DFT results

formula; symmetry; case; theory; remark; result; lab value
platinum digermanide; Pnnm; +2.4% uniaxial strain along [001]; r2SCAN+SOC; -; calculated band gap 0.00 eV; unstrained PtGe2 (Pnnm): band gap = 0 eV (metallic, no gap)
CaIr2Ge2; I4/mmm; (103) surface, ending in Ir over Ge; DFT-r2SCAN; -; work function 4.25 eV; -
NbSn2; Fddd; -; DFT-r2SCAN; -; "unscreened plasma energy of free electrons 3.27 eV; least unscreened plasma energy over polarisations 2.98 eV; lowest plasmon 16.41 eV; sunlight absorbed by an opaque piece 45 %; daylight through a 10 nm film 22 %; width of hyperbolic range 0.00 eV"; -
Sb2Se; P-3m1; -; r2SCAN+rVV10; -; "rms displacement at 298 K (Sb, c) 0.139 Å; rms displacement at 298 K (Sb, perpendicular to c) 0.113 Å; rms displacement at 298 K (Se, c) 0.118 Å; rms displacement at 298 K (Se, perpendicular to c) 0.121 Å"; -
SrCaI4; P2/m; -; r2SCAN+rVV10; -; volume 42.7 Å³/atom; -
Mg6Cu2Pd; P-3m1; -; rMS-RPBEl; -; volume 18.0 Å³/atom; -
Ca2Pt2Zn3; C2/m; -; DFT-r2SCAN; -; "nearest neighbours (Pt–Zn) 2.57 Å; nearest neighbours (Ca–Pt) 2.93 Å"; -
B3 beryllium sulphide; -; -1.5% biaxial strain in the (111) plane; DFT-r2SCAN; without LO-TO splitting; highest zone-center phonon frequency 582 cm-1; -
Ta4Nb3; P6/mmm; -2.4% biaxial strain in the (0001) plane; DFT-r2SCAN; -; lowest optical phonon at the zone centre (negative if imaginary) 89.13 cm⁻¹; -
SrIrPtSn2; P4/nmm; (001) surface, ending in half a plane of Sr over Ir; DFT-r2SCAN; -; work function 2.82 eV; -
ordered Sn0.125Ge0.75Si0.125; P3m1; -; DFT-PBEsol; without LO-TO splitting; highest zone-center phonon frequency 360 cm-1; -
Cd2Zn2S3Te; R3m; -2% biaxial strain in the (0001) plane; Stillinger-Weber (force field); without LO-TO splitting; highest zone-center phonon frequency 447 cm-1; -
BaSrMnTe3; Cmcm; -; r2SCAN+rVV10 shifted to the HSE06 gap; -; "calculated onset above band gap 0.48 eV; onset of direct absorption at 10 per μm 2.84 eV; direct absorption at 589 nm 0.00 per μm; efficiency of an ideal solar cell 0.5 μm thick by direct absorption 10.5 %"; -
YMg6Ag4; P-6m2; -; DFT-r2SCAN; -; "shear modulus 17.7 GPa; Young's modulus 48.2 GPa; Poisson ratio 0.36; density 4.82 g/cm³; hydrostatic bulk modulus 59.0 GPa; universal anisotropy index 1.1"; -
CrGeVO6; P42nm; -; r2SCAN+U; -; "mean on site force constant (Cr) 351 N/m; mean on site force constant (Ge) 375 N/m; mean on site force constant (V) 373 N/m; mean on site force constant (O) 250 N/m"; -
K3YSb2O6; P-3m1; -; DFT-r2SCAN; -; "electron mass (in the ab plane) 0.72 m_e; electron mass (along c) 1.1 m_e"; -
Sc5IrAl4; P4/mmm; -; DFT-r2SCAN; -; "electrons per atom (filled shells, Sc 3d) 2.0; band centre from the Fermi level (filled shells, Sc 3d) -2.15 eV; electrons per atom (filled shells, Ir 5d) 8.0; band centre from the Fermi level (filled shells, Ir 5d) -3.10 eV; electrons per atom (filled shells, Al 3p) 2.4; band centre from the Fermi level (filled shells, Al 3p) -2.72 eV"; -
interface of GaAs with Al0.6875Ga0.3125As0.8125Sb0.1875 (substrate: GaAs(001)); -; -; HSE06 + SOC; -; "electron barrier from the first layer into the second 0.159 eV; hole barrier from the first layer into the second 0.054 eV; calculated first layer's gap 1.304 eV; calculated second layer's gap 1.517 eV"; -
BeCr2PaO6; P1; -; r2SCAN+U; -; "Neel temperature 32 K; mean field temperature 54 K; Curie Weiss temperature -44 K; magnon bandwidth 10 meV; fastest magnon speed 2.6 km/s; slowest magnon speed 0.73 km/s"; -
KPrCdZnS4; P3m1; -; DFT-r2SCAN; -; "density 3.97 g/cm³; energy above competing phases 61 meV/atom"; -
ordered NiGe0.75Si0.25 (10-1); Pm; top layer half a plane of Ge, then Ge and Ni and, on the other side, top layer half a plane of Ge, then Ge and Si; DFT-r2SCAN; -; "mean surface energy 1.59 J/m²; mean tensile surface stress averaged over directions 2.0 N/m"; -
Ba3Sc2O6; I4/mmm; -; DFT-r2SCAN; -; "electronic permittivity 3.99; ionic permittivity 14.5; refractive index 2.00; birefringence 0.012; reflectance below the gap 0.111; electronic polarisability 22.0 Å³ per formula unit"; -
dibarium silicide; P-62m; -; DFT-r2SCAN; -; "sunlight absorbed by an opaque piece 54 %; daylight through a 10 nm film 30 %; width of hyperbolic range 0.00 eV; mean interband ε2 from 800 to 2500 nm 12"; -
Al4AsSb3; P3m1; -; DFT-PBEsol; -; bulk modulus 57 GPa; -
ordered CdTe0.5Se0.5; I-42d; antisite Te on the Cd sublattice (Te_Cd), in the growth that favours it most; r2SCAN+rVV10 with HSE06 band edges; -; "formation energy with Fermi level at valence band top (charge +2) 0.80 eV; formation energy with Fermi level at valence band top (charge +1) 0.98 eV; formation energy with Fermi level at valence band top (charge 0) 1.59 eV; formation energy with Fermi level at valence band top (charge -1) 2.96 eV; formation energy with Fermi level at valence band top (charge -2) 4.51 eV"; -
Tc3MnC; Pm-3m; -; DFT-r2SCAN; -; "density 9.07 g/cm³; cohesive energy 5.85 eV/atom; states at Fermi level 0.667 per eV per atom"; -
TiVSi; P4/nmm; +2% uniaxial strain along [100]; HSEsol; -; "density of states within about 0.2 eV of the Fermi level 0.385 states/eV per atom; energy relative to the unstrained cell -2.054 meV/atom; uniaxial stress, positive in tension -1.393 GPa"; -
C15 TaV2; Fd-3m; -; revTPSS; -; "isotropic shear modulus 39.2 GPa; isotropic Young's modulus 111 GPa; isotropic Poisson's ratio 0.413; elastic constant C11 278 GPa; elastic constant C12 181 GPa; elastic constant C13 181 GPa"; "shear modulus = 47.8 GPa (10 K, resonant ultrasound spectroscopy), Poisson's ratio = 0.375 (300 K, resonant ultrasound spectroscopy); TaV2 (alloy, Im-3m): Young's modulus = 143.8 GPa (295 K, resonant ultrasound spectroscopy)"
Ge5SSeTe3; Cm; +2% biaxial strain in the (001) plane; PET-OMAD-S (machine-learned potential); -; volume 24.6 Å³/atom; -
TlBaBr3; Cmcm; -; r2SCAN+rVV10; -; "calculated least direct gap 4.11 eV; calculated band gap with spin-orbit coupling 3.64 eV"; -
Tl4SbBr7; C2/m; 121Sb Mössbauer spectroscopy; r2SCAN+rVV10; -; "isomer shift against InSb (Sb) -8.85 mm/s; quadrupole coupling (Sb) -3.39 mm/s; field gradient Vzz (Sb) 7.74 ×10²¹ V/m²; field gradient's asymmetry (Sb) 0.67"; -
Cs4Cu3Ag; Pmm2; -; BEEF-vdW; -; lowest optical phonon at the zone centre (negative if imaginary) 14.82 cm⁻¹; -